{"compound": "W4Rh", "space_group": "I4/m", "method": "rev-vdW-DF2", "volume [Å^3/atom]": 15.6}
{"compound": "PdPtSb6", "space_group": "C2/m", "method": "r2SCAN+rVV10", "volume [Å^3/atom]": 26.5}
{"compound": "NbMo2O6", "space_group": "P42/mnm", "system": "+1.5% isotropic strain within the (100) plane", "method": "GGA-PBEsol", "volume [Å^3/atom]": 11.3}
{"compound": "NbRu4Al", "space_group": "F-43m", "method": "LDA", "volume [Å^3/atom]": 14.7}
{"compound": "Ru2ZrGa", "space_group": "Fm-3m", "method": "r²SCAN", "volume [Å^3/atom]": 15.3}
{"compound": "RbIrSbO6", "space_group": "P312", "method": "r²SCAN", "volume [Å^3/atom]": 16.9}
{"compound": "Tl2AgCrS4", "space_group": "C2/c", "method": "r2SCAN+rVV10", "volume [Å^3/atom]": 24.5}
{"compound": "Cs2CaBr2I2", "space_group": "I4/mmm", "method": "PET-OMat-S (machine-learned potential)", "volume [Å^3/atom]": 46.6}
{"compound": "rhombohedral KNbO3", "space_group": "R3m", "observed": "KNbO3 (P4mm): volume 12.98 Å³/atom (diffraction)", "method": "r2SCANh", "volume [Å^3/atom]": 12.9}
{"compound": "WxHf1−xS2 (x = 0.641)", "space_group": "R3m", "system": "random substitutional alloy", "method": "r2SCAN+rVV10", "remark": "The semilocal gap was 0.06 eV narrower at other k-points than at the end members' valleys, so the gap is too wide by about that", "volume [Å^3/atom]": 19.3}
{"compound": "CdRuO4", "space_group": "P2/c", "method": "r²SCAN", "volume [Å^3/atom]": 12.3}
{"compound": "TaNbPd2", "space_group": "P4/mmm", "method": "GGA-PBEsol", "volume [Å^3/atom]": 15.8}
{"compound": "Ba5Tm8Zn4O21", "space_group": "I4/m", "observed": "volume 13.89 Å³/atom (diffraction)", "method": "r²SCAN", "volume [Å^3/atom]": 13.7}
{"compound": "SnB2O3Br2", "space_group": "P31m", "method": "SCAN+rVV10", "volume [Å^3/atom]": 16.3}
{"compound": "Ba2TaO4", "space_group": "I4/mmm", "method": "SevenNet-0 (machine-learned potential)", "volume [Å^3/atom]": 16.7}
{"compound": "HfPtGe", "space_group": "Pnma", "method": "r²SCAN", "volume [Å^3/atom]": 16.8}